Compound; Symmetry; Case; Method; Remark; Result; experiment
LaMg9Ag3; C2/m; -; r²SCAN; -; ΔEf -0.2 eV per atom; -
Ra2CdWO6; Fm-3m; -; r²SCAN; -; maximum oxygen nuclear quadrupole resonance (NQR) frequency 0.579 MHz; -
K3Sc2SbTe6; C2/m; -; r²SCAN+rVV10; -; "electron effective mass along a direction 9° from the reciprocal axis c* 1.8 m_e; electron effective mass at 9° from the a axis 2.9 m_e; electron effective mass me* along the b direction 5.4 m_e"; -
YMo6Te8; R-3; -; r²SCAN+rVV10; -; ρ × λ (worst axis) 68.0 ×10⁻¹⁶ Ω m²; -
Ni3PdSi4; P21/m; T/K = 300; r²SCAN; -; "median free path of the heat carriers 41 nm; median group velocity of heat-carrying phonons 3.6 km s⁻¹; κ-weighted median phonon relaxation time 10 ps"; -
ScHfIr2; Immm; -; GGA-PBEsol; -; "electronic DOS in a window of about ±0.4 eV centered on the Fermi energy 0.538 states/eV per atom; shear modulus (VRH average) 75.92 GPa; E_Hill 202.5 GPa; isotropic Poisson ratio (VRH) 0.334; longitudinal sound velocity vl (polycrystalline) 4.480 km s⁻¹; isotropic aggregate VS 2.238 km s⁻¹"; -
AlSb (aluminium antimonide); F-43m; (110) slab; r²SCAN+rVV10; -; E_vac − E_VBM 5.1 eV; surface ionisation energy 5.22 eV ((110) face)
PtGeSe; Pca21; valence-band holes; r²SCAN + SOC; The undoped crystal's own electrons and holes change the coefficient by 10 μV/K or more up to 10¹⁸ per cm³ at 600 K and up to 10¹⁹ at 900 K, and the second set's often at heavier doping and lower temperature too. Those values, of which some even have their sign reversed, hang on the gap, and on giving electrons and holes the same relaxation time. r2SCAN usually makes a gap too narrow. HSE06 gives these bands a gap of 0.86 eV; "S (600 K, doping 1e+18 cm⁻³) 608 uV/K; S (600 K, doping 1e+19 cm⁻³) 450 uV/K; S (600 K, doping 1e+20 cm⁻³) 264 uV/K; S (600 K, doping 1e+21 cm⁻³) 104 uV/K"; -
BaNiPuO6; C2/c; -; r²SCAN+U; -; "average Bader charge of Ba 1.70 e; average Bader charge of Ni 1.46 e; average Bader charge of Pu 2.74 e; average Bader charge of O -0.98 e"; -
W9Sn2Pt16; C2; widely separated impurity pair; GGA-PBEsol; -; "electronic DOS in a window of about ±0.4 eV centered on the Fermi energy 0.606 states/eV per atom; E(pair) − E(isolated defects) 0.196 eV"; -
ZrSnO4; Cmmm; -; r²SCAN; -; "number of electrons in occupied 4d states per Zr atom 1.7; occupied Zr 4d band centre relative to the VBM -3.19 eV; number of electrons in occupied 5s states per Sn atom 0.6; occupied Sn 5s band centre relative to the VBM -6.47 eV; number of electrons in occupied 5p states per Sn atom 0.9; occupied Sn 5p band centre relative to the VBM -3.92 eV"; -
BSi2As; I-42d; +1.5% biaxial strain in the (001) plane, other dimensions held; PET-MAD-S 1.6+D3(BJ) (machine-learned potential); -; softest optical mode frequency at q = 0 (negative if unstable) 156.2 1/cm; -